boron nitride in F-43m, #216, (110) plane strained biaxially by -2% by GW (G0W0 from PBE) -> computed direct gap Eg,dir 10.88 eV [experiment: BN (hexagonal (layered), P63/mmc): smallest direct gap = 6.42 eV (film, 300 K, photocurrent excitation spectroscopy)]
calcium selenite in Pnma, #62 by HSE06@PBE -> computed direct gap Eg,dir 5.748 eV
4H-silicon carbide, -0.5% strain applied along the [0001] axis by r2SCAN -> computed direct gap Eg,dir 3.809 eV [experiment: unstrained SiC (cubic, F-43m): smallest direct gap = 6.0 eV (300 K)]
CePbAl2O6 in R32, #155, (0001) plane strained biaxially by -3.6% by HSE06 (remark: doubtful: the step to a band edge, which was taken from another method's bands, may not hold here) -> computed direct gap Eg,dir 1.167 eV
GaScN2 in P3m1, #156 by PBE -> computed direct gap Eg,dir 2.335 eV
aluminum arsenide, -2.25% (001) biaxial strain, out-of-plane dimension fixed by LDA -> computed direct gap Eg,dir 2.433 eV [experiment: unstrained AlAs (F-43m): smallest direct gap = 3.1 eV]
rock-salt BaTe in Fm-3m, +1.5% uniaxial strain along [001] by GW (G0W0 from PBE) -> computed direct gap Eg,dir 2.872 eV
hexagonal La2O2S in P-3m1 by PW91 -> computed direct gap Eg,dir 3.297 eV